Q: What does r²SCAN give for TlGeIrO6 (P-31c)?
A: The nearest-neighbour bond length d(Ge–O) is 1.90 Å, the nearest-neighbour bond length d(Ir–O) is 1.95 Å and the nearest-neighbour bond length d(Tl–O) is 2.29 Å.

Task: estimate the r²SCAN+rVV10 result for Cl6Cs3InTl2 (C2/m, #12).
Answer: principal EFG component V_zz at the Tl site 3.29 ×10²¹ V/m², η of the EFG at Tl 0.00, principal EFG component V_zz at the In site 1.12 ×10²¹ V/m², η of the EFG at In 0.00, absolute value of the nuclear quadrupole coupling constant of indium 20.8 MHz and position of the highest-frequency peak in the indium NQR spectrum 3.47 MHz

Q: What does r²SCAN+rVV10 give for La3S3Se (R-3, #148) (remark: metallic, and in good metals electrons carry most of the heat)?
A: The bulk modulus divided by modulus of rigidity is 2.15, the longitudinal speed of sound is 4.69 km/s, the sound velocity v_T (shear mode) is 2.51 km/s, the v_m is 2.81 km/s, the Debye temperature θ_D is 277 K and the minimum lattice thermal conductivity is 0.59 W/m·K.

Q: What does r²SCAN+rVV10 give for CdCu2SSnTe3 (Cm, #8) (T = 300 K)?
A: The frequency at which the normalised accumulated lattice thermal conductivity for 100 nm crystallites reaches 50% is 37 cm⁻¹ and the frequency at which the normalised accumulated lattice thermal conductivity for 100 nm crystallites reaches 90% is 78 cm⁻¹.

Task: estimate the r²SCAN result for La3Ni2Zn7 (R-3m).
Answer: width of the hyperbolic region 0.00 eV and mean imaginary dielectric constant ε₂ due to interband transitions at wavelengths of 800 to 2500 nm 52

Q: What does r²SCAN give for Th2Zn17-type Sm2Fe15Al2 (R-3m)?
A: The plasma energy is 3.00 eV, the RMS Fermi velocity is 2.68 ×10⁵ m/s, the interconnect figure of merit ρλ is 19.5 ×10⁻¹⁶ Ω m², the minimum plasma frequency is 2.82 eV, the maximum plasma frequency is 3.32 eV and the electrical resistivity times electron mean free path (ρ·λ) for transport along the best axis is 17.7 ×10⁻¹⁶ Ω m².

Q: What does r²SCAN + SOC give for AuBiNa2 (Cmcm, #63) (remark: The undoped crystal's own electrons and holes change the coefficient by 10 μV/K or more up to 10¹⁸ per cm³ at 300 K, up to 10¹⁹ at 600 K and up to 10²⁰ at 900 K, and the second set's often at heavier doping and lower temperature too. Those values hang on the gap, and on giving electrons and holes the same relaxation time. r2SCAN usually makes a gap too narrow. HSE06 gives these bands a gap of 0.39 eV)?
A: The ratio of electrical conductivity to relaxation time at 300 K without doping is 0.026 ×10¹⁸ per Ω m s, the ratio of electrical conductivity to relaxation time at 600 K without doping is 0.88 ×10¹⁸ per Ω m s and the ratio of electrical conductivity to relaxation time at 900 K without doping is 3.6 ×10¹⁸ per Ω m s.

Q: What does HSE06 give for CoLa5Sn (P4/mmm, #123) (-3.6% (001) biaxial strain)?
A: The calculated band gap is 0.0 eV.

Task: estimate the r²SCAN result for As2Zn (P21/c, #14).
Answer: formation enthalpy -0.2 eV/atom
Experimentally, As2Zn (P21/c) has a formation enthalpy of -0.2543 eV/atom (emf of a molten-salt cell).

Task: estimate the r²SCAN result for PS2TeY4 (P2/m, #10).
Answer: formation enthalpy -2.0 eV/atom

Task: estimate the MACE-MPA-0+D3(BJ) (machine-learned potential) result for Cu2S3Sn (Cc, #9) (uniaxial [001] strain of +1%).
Answer: total energy per atom referenced to zero strain 0.350 meV per atom and uniaxial stress (+ tensile, − compressive) 0.583 GPa

Q: What does SOGGA give for Ag2NiW (P4/mmm, #123)?
A: The density of states N(E) averaged over approximately E_F ± 0.2 eV is 1.302 states/eV per atom and the average Fermi velocity is 2.647 10⁵ m/s.

Q: What does r²SCAN + SOC give for In4S4Si (Cc, #9) (remark: The undoped crystal's own electrons and holes change the coefficient by 10 μV/K or more up to 10¹⁸ per cm³ at 900 K, and the second set's often at heavier doping and lower temperature too. Those values hang on the gap, and on giving electrons and holes the same relaxation time. r2SCAN usually makes a gap too narrow. HSE06 gives these bands a gap of 1.18 eV)?
A: The 600 K intrinsic carrier concentration is 1.2e+16 per cm³ and the 900 K intrinsic carrier concentration is 5.5e+17 per cm³.

Q: What does r²SCAN give for Ca3Mg (Cmcm, #63)?
A: The nearest-neighbour bond length d(Ca–Mg) is 3.43 Å.

Q: What does r²SCAN with HSE06 band edges give for a Li-on-Zn substitution (LiZn) in K2Zn(H2P2O7)2·2H2O (P-1, #2)?
A: The ZPL energy for electron capture by the 0 charge state is 4.91 eV, the relaxation energy E_rel (electron capture, initial charge 0) is 1.74 eV, the average phonon energy for electron capture in charge state 0 is 110 meV, the Huang–Rhys factor (lower bound) for electron capture in the 0 charge state is 15.9, the classical activation energy for non-radiative electron capture by a centre of charge 0 is 1.43 eV and the luminescence peak if a centre of charge 0 captures an electron radiatively is 3.16 eV.

Q: What does r²SCAN give for AuBi4Pd15 (P4/mmm, #123)?
A: The optical reflectivity R at 450 nm is 64 %, the optical reflectivity R at 550 nm is 66 %, the optical reflectivity R at 633 nm is 67 % and the optical reflectivity R at 650 nm is 67 %.

Q: What does HSE06 give for Al3Ru2 (I4/mmm, #139) (uniaxial [100] strain of +1%) (remark: without LO-TO splitting)?
A: The highest optical phonon frequency at Γ is 423 cm⁻¹.

Q: What does r²SCAN+rVV10 give for a randomly substituted solid solution of HfO0.074Se1.926 (P-3m1, #164) (remark: The cell didn't keep the structure that is given, since its atoms moved up to 0.9 Å from their sites, so its values are those of a distorted form)?
A: The formation enthalpy is -1.6 eV/atom.

Task: estimate the r²SCAN+rVV10 result for amorphous Ge16Se57S27 (remark: a learned potential made the glass; this method failed its lab check; its conductivities tend to be low).
Answer: Allen–Feldman (AF) thermal conductivity at T = 300 K 0.128 W/m·K and 300 K thermal diffusivity 0.0999 mm²/s

Q: What does r²SCAN give for Sc3Zr2Fe2 (C2/m)?
A: The ρλ product along the least favorable axis is 39.4 ×10⁻¹⁶ Ω m².

Task: estimate the HSE06+D3 result for Ga2SeTe (P-6m2, #187) (remark: without LO-TO splitting).
Answer: highest optical phonon frequency at Γ 300 cm⁻¹

Task: estimate the r²SCAN result for CaAu11In (C2/m).
Answer: imaginary part of the interband dielectric function at 3 eV 7.6 and imaginary part of the interband dielectric function at 5 eV 5.0

Q: What does r²SCAN give for the (001) surface plane of BaMo3O10 (P21/c, #14) (top layer O, then O and Ba)?
A: The scalar surface stress ½ Tr f (positive if tensile) is 0.4 N/m.

Task: estimate the r²SCAN result for Co4Ni3Pt3 (P3m1, #156).
Answer: formation enthalpy 0.0 eV/atom

Task: estimate the r²SCAN+rVV10 result for As4SiSr3 (Pnma, #62).
Answer: average QTAIM atomic volume of Sr 20.3 Å3, average QTAIM atomic volume of Si 13.8 Å3 and average QTAIM atomic volume of As 34.5 Å3

Q: What does HSE06+BSE give for H3Sb (Ama2, #40)?
A: The lowest direct exciton binding energy is 0.533 eV, the lowest bright exciton energy is 3.501 eV and the refractive index at λ = 589 nm from the Bethe–Salpeter equation is 2.340.

Q: What does WC give for RuSn2 (I4/mcm, #140) (+1% (110) biaxial strain)?
A: The density of states N(E) averaged over approximately E_F ± 0.2 eV is 0.654 states/eV per atom.

Q: What does r²SCAN give for Bi4CaPd15 (P4/mmm, #123)?
A: The total DOS at the Fermi energy calculated with SOC is 0.42 per eV per atom.

Q: What does WC give for AlLaZn3 (I4mm, #107) (uniaxial [110] strain of +0.8%)?
A: The cell volume per atom is 19 Å³ per atom.

Task: estimate the r²SCAN result for PtRh2Te2 (Ibam, #72).
Answer: 44 component of the elastic stiffness tensor in Voigt notation 27.1 GPa, 55 component of the elastic stiffness tensor in Voigt notation 27.0 GPa and 66 component of the elastic stiffness tensor in Voigt notation 59.8 GPa

Q: What does r²SCAN give for I3Na7O2 (I4/mmm, #139)?
A: The energy above the convex hull is 0.0 meV per atom, the atomization energy per atom is 2.86 eV/atom, the density ρ is 3.48 g/cc and the formation energy E_f calculated with spin–orbit coupling (SOC) is -1.438 eV/atom.

Q: What does r²SCAN give for B2 OSr?
A: The modulus of rigidity is 34 GPa and the Young modulus is 92 GPa.
Measurements on OSr (Fm-3m) find a Young's modulus of 146.9 GPa (240 K, Hill average of single-crystal elastic constants). Measurements on OSr (cubic, Fm-3m) find a shear modulus of 59 GPa (polycrystal, 293 K).